DFT results

Within DFT-r2SCAN, Ga4Zn2Au8MgLi [I4/mmm, no. 139] (in the unit cell of LiMgRh8Zn2Ga4) is found to have a calculated band gap of 0.00 eV.
V5IrTe12 [Cm, no. 8] was studied in DFT-HSE06, where its calculated band gap equals 0.00 eV.
CoSi [Pnma, no. 62] ((001) in-plane biaxial strain of +1.2%) was studied in optB88-vdW, where its calculated band gap equals 0.00 eV.
C2N2S2Se [Pnma, no. 62] ((001) in-plane biaxial strain of +3.6%) was studied in DFT (LDA), where its calculated band gap equals 1.93 eV.
Within rev-vdW-DF2, AsH [P21/m, no. 11] is found to have a calculated band gap of 0.00 eV.
Within DFT-HSE06, OsInCa2O6 [P21/c, no. 14] is found to have a calculated band gap of 2.36 eV.
Within HISS, the (101) surface of Ba4AgIn [P4/mmm] (15.9 Å film) is found to have a calculated band gap of 0.00 eV.
Within DFT-HSE06, Cu3LaCs2F12 [R-3m, no. 166] is found to have a calculated band gap of 0.00 eV.
InScY2N4 [Pmmm, no. 47] was studied in DFT-PBEsol, where its calculated band gap equals 0.60 eV.
Within AM05, Sc3N [R-3c] is found to have a calculated band gap of 0.00 eV.
Li2O2 [C2/m] was studied in GW (G₀W₀@r2SCAN), where its calculated band gap equals 6.70 eV. Experiment gives Li2O2 (P63/mmc) an optical gap of 3.0 eV (powder, 295 K, UV/Vis diffuse reflectance).
Within DFT-r2SCAN, Y2Ge2O7 [P-1, no. 2] is found to have a calculated band gap of 4.26 eV.
Within DFT-HSE06, Sn3O4 [P21/c, no. 14] ((100) in-plane biaxial strain of +3%) is found to have a calculated band gap of 2.64 eV. In the lab, Sn3O4 (P21/c) shows a band gap of 2.61 eV (nanostructure, diffuse reflectance).
BaFeF4 [Cmc21] was studied in DFT-HSE06, where its calculated band gap equals 3.92 eV.
Cr2KTe4 [R-3m, no. 166] was studied in r2SCAN+rVV10, where its calculated band gap equals 0.00 eV.
Ga8SbAs7 [F-43m, no. 216] was studied in G0W0 with spin-orbit coupling, where its calculated band gap equals 0.85 eV.